ordered Ac$_{2}$Te$_{2.5}$S$_{0.5}$ [No. 11]
functional: r2SCAN+rVV10
computed band gap E$_{g}$: 0.8 eV

ordered ZnSe$_{0.75}$S$_{0.25}$ [No. 215]
functional: DFT (PBE)
volume: 23 Å^3/atom

FeIn$_{2}$GaTe$_{4}$ [No. 5]
functional: r2SCAN+rVV10
maximum local moment m$_{max}$: 3.53 μ_B
μ_0M_s: 0.00 T
energy gain of the FM state over the most stable alternative spin configuration: -77 meV per magnetic atom

Li$_{2}$TiSiO$_{5}$ [No. 2]
functional: r2SCAN meta-GGA
formation energy from the elements: -2.9 eV/atom

diopside (CaMgSi$_{2}$O$_{6}$)
functional: HSE06 hybrid DFT
computed minimum vertical gap between the valence and conduction bands: 7.01 eV

RhN$_{2}$ [No. 58]
functional: r2SCAN meta-GGA
formation energy from the elements: 0.2 eV/atom

ordered ZnS$_{0.5}$Se$_{0.5}$ [No. 156], -0.5% (0001) biaxial strain
functional: PBEsol on HSE06 bands + spin-orbit coupling
one-third of the trace of the electron mobility tensor at room temperature: 504.5 cm²/Vs
electron mobility μ$_{n}$ (avg. in strained plane, T = 300 K): 496.5 cm²/Vs
out-of-plane electron mobility at room temperature under in-plane strain: 520.5 cm²/Vs
μ$_{h}$ (300 K, directional average): 82.00 cm²/Vs
average hole mobility in the strained plane at room temperature: 108.8 cm²/Vs
hole mobility μ$_{h}$ normal to the plane of strain at room temperature: 28.48 cm²/Vs

FeCo$_{2}$B [No. 62]
functional: r2SCAN meta-GGA
volumetric mass density: 8.05 g/cm3
decomposition energy ΔE$_{d}$ (compound minus competing phases): 74 meV/atom
atomization energy per atom: 5.26 eV/atom
DOS(E$_{F}$): 0.59 per eV per atom

Rb$_{2}$CuTaSe$_{4}$ [No. 70]
functional: DFT (PBE)
volume: 33 Å^3/atom
experiment: volume 31.01 Å³/atom (diffraction)

ordered Cs$_{0.5}$K$_{0.5}$F [No. 225]
functional: r2SCAN+rVV10
magnetic moment: 0.0 Bohr magnetons per atom

NaLi$_{3}$Zn$_{2}$Cl$_{8}$ [No. 166]
functional: r2SCAN+rVV10
volumetric mass density: 2.69 g/cm3
decomposition energy ΔE$_{d}$ (compound minus competing phases): 13 meV/atom
atomization energy per atom: 3.24 eV/atom

Li$_{3}$Ni$_{4}$CrO$_{8}$ [No. 12]
functional: r2SCAN meta-GGA
volumetric mass density: 5.25 g/cm3
decomposition energy ΔE$_{d}$ (compound minus competing phases): 9 meV/atom
atomization energy per atom: 4.78 eV/atom
DOS(E$_{F}$): 0.18 per eV per atom

Lu2AgCuTe4 [Cm]
functional: r2SCAN+rVV10
remark: without LO-TO splitting
highest optical phonon frequency at Γ: 164 cm-1

Ni$_{2}$O$_{3}$ [No. 148]
functional: r2SCAN+U
volumetric mass density: 6.04 g/cm3
decomposition energy ΔE$_{d}$ (compound minus competing phases): 29 meV/atom
experiment: Ni2O3 (phase not stated): density 4.83 g/cm³

GaInP$_{2}$-on-Si$_{7}$Ge stack (Si$_{7}$Ge strain +1%, cation-first sequence)
functional: DFT (PBEsol)
magnitude of the barrier-layer strain ε$_{b}$: 2.46 %

LaAuSi [I41md]
functional: DFT (PBE)
volumetric mass density: 8.56 g/cm3
atomization energy per atom: 4.79 eV/atom
DOS(E$_{F}$): 0.77 per eV per atom